DFT results

## orthorhombic rhenium dioxide
r²SCAN results
formation energy: -1.64 eV atom⁻¹
lab value: formation enthalpy = -445.2 kJ/mol (at 298 K, by a solid-electrolyte electrochemical cell)

## Mg2Zn2Sn (Cmmm)
r²SCAN results
reflectivity at 450 nm: 76 %
reflectivity at 550 nm: 78 %
reflectivity at 633 nm: 73 %
reflectivity at 650 nm: 73 %